RhAsS (No. 29) by r²SCAN+SOC → spin-orbit-induced spin splitting in the valence band 7 meV, spin-orbit-induced spin splitting in the conduction band 29 meV
NaLiPbO3 (C2/m) by r2SCAN → electron effective mass along [010] 0.35 m_0, electron mass 14° off the a-axis 0.37 m_0, electron effective mass at 14° from the normal to the ab plane 0.41 m_0
CaAl2.5Ga1.5O7 (No. 15), random solid solution by HSE06 → calculated electronic band gap Eg with SOC included 5.21 eV, calculated bandgap bowing coefficient b 0.45 eV
Zn2SiO4 (No. 121) by r2SCAN (remark: signs depend on the cell's orientation) → piezoelectric modulus d14 7.5 pC/N, piezoelectric modulus d36 11.9 pC/N
Sr3MgZn (No. 63) by r2SCAN → product of resistivity and electron mean free path along the least favourable axis 28.1 ×10⁻¹⁶ Ω m²
GeSb2Se2Te2 (No. 166), (10-10) in-plane biaxial strain of -1% by r2SCAN → calculated bandgap energy 0.00 eV
Te2SeSO8 (Cm), -2.4% uniaxial strain along [100] by GLLB-SC → calculated minimum vertical band gap 5.113 eV
Y3Mg7Ru (No. 194) by r2SCAN → wavelength at the reflectance minimum 420 nm, R_min at the reflectivity dip 56 %
V3SnN (No. 63) by r2SCAN → product of resistivity and electron mean free path along the least favourable axis 124 ×10⁻¹⁶ Ω m²
Tl3PO4 (No. 173) by r2SCAN → energy above hull (E_hull) 0.0 meV/atom, atomization energy per atom 4.31 eV/atom, theoretical density 7.34 g/cm^3, formation energy with SOC -1.622 eV/atom
In5N4P (R3m), -2.25% uniaxial strain along [0001] by r2SCAN → electronic density of states near the Fermi level (within about 0.2 eV) 0.066 states/eV per atom, strain energy per atom 4.993 meV/atom, uniaxial stress (+ tensile, − compressive) -3.999 GPa
CsSiI3 (No. 160) by r²SCAN+rVV10 (remark: without LO-TO splitting) → ω_max(Γ) 228 cm⁻¹
CsDy(C2O4)(SO4)·H2O (No. 14) by r²SCAN+rVV10 → V/N 13.0 Å³/atom; vs experiment: volume = 13.48 Å³/atom (273 K, diffraction)
MnMoO4 (No. 12) by r²SCAN+U → largest local moment 4.12 μ_B, magnetisation μ0M 0.00 T, energy advantage of parallel spin alignment over the best alternative arrangement -3 meV per magnetic atom
BaInVF6 (P3m1) by r²SCAN+U → C11 81.6 GPa, C12 42.1 GPa, C13 29.9 GPa, C33 58.1 GPa, C44 20.6 GPa, C14 -2.0 GPa
Ti4GaC3 (P63/mmc) by r2SCAN → compression modulus 187 GPa